Computed values

Compound  Symmetry  measured  Theory  Result
Ti₅C₄O  Immm  -  r2SCAN  distance to the convex hull 9 meV per atom; E_coh 7.07 eV atom⁻¹; electronic density of states at the Fermi level N(EF) 0.26 per eV per atom; unrenormalized Sommerfeld coefficient γ0 6.1 mJ/(mol K²); ρ 5.01 g/cc
ThAl2  P6/mmm  density 6.822 g/cm³ (X-ray density), formation enthalpy -140 kJ/mol (298 K, direct synthesis calorimetry)  r2SCAN  distance to the convex hull 0.0 meV per atom; E_coh 4.88 eV atom⁻¹; electronic density of states at the Fermi level N(EF) 0.15 per eV per atom; unrenormalized Sommerfeld coefficient γ0 1.08 mJ/(mol K²); ρ 6.75 g/cc; formation energy with SOC -0.513 eV atom⁻¹
SrCa₇Mn₇TiO₂₂  Cm  -  r2SCAN+U  distance to the convex hull 89 meV per atom; electronic density of states at the Fermi level N(EF) 0.05 per eV per atom; unrenormalized Sommerfeld coefficient γ0 4.9 mJ/(mol K²); ρ 4.41 g/cc
Tl3U3TiS8  R-3m  -  r2SCAN+rVV10  distance to the convex hull 67 meV per atom; E_coh 5.01 eV atom⁻¹; electronic density of states at the Fermi level N(EF) 0.31 per eV per atom; unrenormalized Sommerfeld coefficient γ0 11.1 mJ/(mol K²); ρ 6.70 g/cc; formation energy with SOC -1.332 eV atom⁻¹
TmZn₅  P6₃/mmc  -  r2SCAN  distance to the convex hull 11 meV per atom; electronic density of states at the Fermi level N(EF) 0.24 per eV per atom; unrenormalized Sommerfeld coefficient γ0 3.48 mJ/(mol K²); ρ 8.43 g/cc
Hf₂MoIr  Fm3̄m  -  r2SCAN  distance to the convex hull 12 meV per atom; E_coh 7.01 eV atom⁻¹; electronic density of states at the Fermi level N(EF) 0.85 per eV per atom; unrenormalized Sommerfeld coefficient γ0 7.96 mJ/(mol K²); ρ 15.34 g/cc; formation energy with SOC -0.652 eV atom⁻¹
Ca2Zn2Al3  C2/m  -  r2SCAN  distance to the convex hull 71 meV per atom; E_coh 2.83 eV atom⁻¹; electronic density of states at the Fermi level N(EF) 0.43 per eV per atom; unrenormalized Sommerfeld coefficient γ0 7.07 mJ/(mol K²); ρ 3.36 g/cc
Hf₃Ir₂Zn  P4/mmm  -  r2SCAN  distance to the convex hull 84 meV per atom; E_coh 6.54 eV atom⁻¹; electronic density of states at the Fermi level N(EF) 0.56 per eV per atom; unrenormalized Sommerfeld coefficient γ0 7.98 mJ/(mol K²); ρ 15.58 g/cc; formation energy with SOC -0.736 eV atom⁻¹
Co₄Ni₈Pt  C2/m  -  r2SCAN  distance to the convex hull 34 meV per atom; E_coh 4.76 eV atom⁻¹; electronic density of states at the Fermi level N(EF) 0.97 per eV per atom; unrenormalized Sommerfeld coefficient γ0 29.6 mJ/(mol K²); ρ 10.44 g/cc; formation energy with SOC -0.010 eV atom⁻¹
CoNi₂AuN  P4/mmm  -  r2SCAN  distance to the convex hull 10 meV per atom; E_coh 4.47 eV atom⁻¹; electronic density of states at the Fermi level N(EF) 0.50 per eV per atom; unrenormalized Sommerfeld coefficient γ0 5.95 mJ/(mol K²); ρ 11.55 g/cc; formation energy with SOC -0.028 eV atom⁻¹
β-W-type Nb₃In  -  -  r2SCAN  distance to the convex hull 33 meV per atom; E_coh 5.48 eV atom⁻¹; electronic density of states at the Fermi level N(EF) 1.62 per eV per atom; unrenormalized Sommerfeld coefficient γ0 15.24 mJ/(mol K²); ρ 8.75 g/cc
Zr₂VAuN  P4/mmm  -  r2SCAN  distance to the convex hull 17 meV per atom; E_coh 5.89 eV atom⁻¹; electronic density of states at the Fermi level N(EF) 0.38 per eV per atom; unrenormalized Sommerfeld coefficient γ0 4.50 mJ/(mol K²); ρ 9.21 g/cc; formation energy with SOC -1.060 eV atom⁻¹
La₂Pd₃Zn  Fmmm  -  r2SCAN  distance to the convex hull 40 meV per atom; E_coh 4.37 eV atom⁻¹; electronic density of states at the Fermi level N(EF) 0.66 per eV per atom; unrenormalized Sommerfeld coefficient γ0 9.36 mJ/(mol K²); ρ 8.14 g/cc
Ca₅ScMg₆  Immm  -  r2SCAN  distance to the convex hull 45 meV per atom; E_coh 2.11 eV atom⁻¹; electronic density of states at the Fermi level N(EF) 0.77 per eV per atom; unrenormalized Sommerfeld coefficient γ0 21.7 mJ/(mol K²); ρ 1.82 g/cc
MnAm₂SbO₇  Imma  -  r2SCAN+U  distance to the convex hull 16 meV per atom; electronic density of states at the Fermi level N(EF) 0.39 per eV per atom; unrenormalized Sommerfeld coefficient γ0 10.0 mJ/(mol K²); ρ 9.08 g/cc; formation energy with SOC -2.621 eV atom⁻¹
Y₂Zn₁₆Ga  R3m  -  r2SCAN  distance to the convex hull 4 meV per atom; E_coh 2.10 eV atom⁻¹; electronic density of states at the Fermi level N(EF) 0.18 per eV per atom; unrenormalized Sommerfeld coefficient γ0 8.0 mJ/(mol K²); ρ 7.28 g/cc